- RbNa<sub>2</sub>H<sub>2</sub>F [I4/mmm]: r2SCAN lowest optical phonon at the zone centre (negative if imaginary) -89.44 cm⁻¹, mean electronic relative permittivity 2.535, long-wavelength refractive index (mean over directions) 1.592, birefringence (extraordinary less ordinary index) -0.043
- CdZn3Se4 [P3m1]: PBEsol lowest optical phonon at the zone centre (negative if imaginary) 33.45 cm⁻¹, mean lattice thermal conductivity at 300 K 6.203 W/(m K), lattice thermal conductivity across the c axis at 300 K 6.813 W/(m K), lattice thermal conductivity along the c axis at 300 K 4.981 W/(m K), mean lattice thermal conductivity at 300 K with a single isotope of each element 6.396 W/(m K)
- HfSi<sub>2</sub>GeO<sub>8</sub> [Cmmm]: PBEsol lowest optical phonon at the zone centre (negative if imaginary) 74.77 cm⁻¹, mean electronic relative permittivity 4.225, mean lattice thermal conductivity at 300 K 11.93 W/(m K), mean lattice thermal conductivity at 300 K with a single isotope of each element 12.05 W/(m K), long-wavelength refractive index (mean over directions) 2.055
- titanium tungsten aluminum carbide TiWAlC [P-3m1]: PBEsol lowest optical phonon at the zone centre (negative if imaginary) 87.87 cm⁻¹, resistivity from phonons at 300 K (in the basal plane) 13.29 μΩ cm, resistivity from phonons at 300 K (along c) 182.4 μΩ cm, electron-phonon coupling constant λ 0.320, electrons' mean free path at 300 K 9.576 nm
- V<sub>2</sub>Pt<sub>3</sub> intermetallic [I4/mmm]: MACE-MPA-0 (machine-learned potential) lowest optical phonon at the zone centre (negative if imaginary) 55.62 cm⁻¹
- Nb4PdAg [Cmmm]: HSE06 lowest optical phonon at the zone centre (negative if imaginary) 79.81 cm⁻¹
- Ti<sub>5</sub>Ir intermetallic [P4/mmm]: HSE06 lowest optical phonon at the zone centre (negative if imaginary) 113.2 cm⁻¹
- Sr2CdAsSb [Cmc21], +0.5% biaxial strain in the (010) plane: PBEsol lowest optical phonon at the zone centre (negative if imaginary) 49.62 cm⁻¹
- BiSbSTeSe [Cm], +2% biaxial strain in the (100) plane, other dimensions held: rVV10 lowest optical phonon at the zone centre (negative if imaginary) -41.11 cm⁻¹
- SrPd<sub>2</sub>SiAs [I4mm]: PBEsol lowest optical phonon at the zone centre (negative if imaginary) 79.58 cm⁻¹
- barium strontium calcium oxide BaSr<sub>2</sub>CaO<sub>4</sub> [Cmmm], -0.8% biaxial strain in the (001) plane: r2SCAN lowest optical phonon at the zone centre (negative if imaginary) 84.50 cm⁻¹, mean electronic relative permittivity 3.678, long-wavelength refractive index (mean over directions) 1.918
- L10 NiPd: r2SCAN lowest optical phonon at the zone centre (negative if imaginary) 178.6 cm⁻¹
- P2Se [P21/m], +1.5% biaxial strain in the (001) plane: r2SCAN+D3(BJ) lowest optical phonon at the zone centre (negative if imaginary) 77.63 cm⁻¹
- YHg2Al2 [I4/mmm]: PET-MAD-S 1.6 (machine-learned potential) lowest optical phonon at the zone centre (negative if imaginary) 30.12 cm⁻¹
- V<sub>4</sub>Mo intermetallic [R-3m], at 4 GPa: PET-OMAD-S (machine-learned potential) lowest optical phonon at the zone centre (negative if imaginary) 178.7 cm⁻¹
- chalcostibite CuSbS2 [Pnma], -2.4% uniaxial strain along [010], other dimensions held: MACE-MPA-0 (machine-learned potential) lowest optical phonon at the zone centre (negative if imaginary) 30.44 cm⁻¹
- BeCu2SiS4 [I-42m], +3% biaxial strain in the (100) plane: r2SCAN lowest optical phonon at the zone centre (negative if imaginary) 102.8 cm⁻¹, mean electronic relative permittivity 6.580, long-wavelength refractive index (mean over directions) 2.565
- TaPd [P4/nmm], +3% biaxial strain in the (001) plane: PBEsol lowest optical phonon at the zone centre (negative if imaginary) 125.9 cm⁻¹
- Rh<sub>4</sub>GaAlSn<sub>2</sub> intermetallic [Pmmm]: PBEsol lowest optical phonon at the zone centre (negative if imaginary) 77.51 cm⁻¹
- Zr<sub>5</sub>Hg intermetallic [P4/mmm]: HSE06 lowest optical phonon at the zone centre (negative if imaginary) 65.14 cm⁻¹
- MgAgAsO<sub>4</sub> [Cmcm]: r2SCAN+D3(BJ) lowest optical phonon at the zone centre (negative if imaginary) 53.24 cm⁻¹, mean electronic relative permittivity 3.590, long-wavelength refractive index (mean over directions) 1.895
- delafossite PtCoO<sub>2</sub>, +2.4% biaxial strain in the (0001) plane, other dimensions held: PBEsol lowest optical phonon at the zone centre (negative if imaginary) 158.9 cm⁻¹
- B4AlSb3As2 [Imm2], +2.25% uniaxial strain along [001]: PBEsol lowest optical phonon at the zone centre (negative if imaginary) 59.31 cm⁻¹
- cesium rubidium telluride Cs<sub>3</sub>RbTe<sub>2</sub> [P-4m2], -1.5% biaxial strain in the (001) plane: r2SCAN lowest optical phonon at the zone centre (negative if imaginary) 36.69 cm⁻¹, mean electronic relative permittivity 3.293, long-wavelength refractive index (mean over directions) 1.815, birefringence (extraordinary less ordinary index) 0.008
- lithia [P4<sub>2</sub>/mnm], -2.4% biaxial strain in the (110) plane: PBEsol lowest optical phonon at the zone centre (negative if imaginary) 132.0 cm⁻¹, mean electronic relative permittivity 3.067, long-wavelength refractive index (mean over directions) 1.751 [observed: unstrained Li2O (Fm-3m): electronic permittivity 2.68 (infrared reflectivity); unstrained Li2O (cubic, Fm-3m): refractive index 1.644 (at 589 nm, 298 K)]
- Ba<sub>2</sub>MnTeO<sub>6</sub> [Fm-3m], +1.5% biaxial strain in the (001) plane, other dimensions held: MACE-MPA-0 (machine-learned potential) (remark: not the ground state) lowest optical phonon at the zone centre (negative if imaginary) 90.10 cm⁻¹
- BeZn<sub>4</sub>SeTe<sub>4</sub> [Imm2], +1.5% biaxial strain in the (001) plane, other dimensions held: r2SCAN lowest optical phonon at the zone centre (negative if imaginary) 49.07 cm⁻¹, mean electronic relative permittivity 7.446, long-wavelength refractive index (mean over directions) 2.729
- barium scandium zirconium oxide Ba<sub>2</sub>ScZrO<sub>6</sub> [Fm-3m]: MACE-MPA-0 (machine-learned potential) lowest optical phonon at the zone centre (negative if imaginary) 52.62 cm⁻¹
- zinc silicon nitride [R-3m], at 4 GPa: PBEsol lowest optical phonon at the zone centre (negative if imaginary) 105.3 cm⁻¹, mean lattice thermal conductivity at 300 K 14.90 W/(m K), lattice thermal conductivity across the c axis at 300 K 18.83 W/(m K), mean lattice thermal conductivity at 300 K with a single isotope of each element 15.32 W/(m K)
- MgAg2SiTe4 [I-4]: PBEsol lowest optical phonon at the zone centre (negative if imaginary) 26.33 cm⁻¹
- bismuth oxysulfide [Pnnm]: HSE06 lowest optical phonon at the zone centre (negative if imaginary) 17.15 cm⁻¹
- Nb2PdSi2 [Immm]: PBEsol lowest optical phonon at the zone centre (negative if imaginary) 110.5 cm⁻¹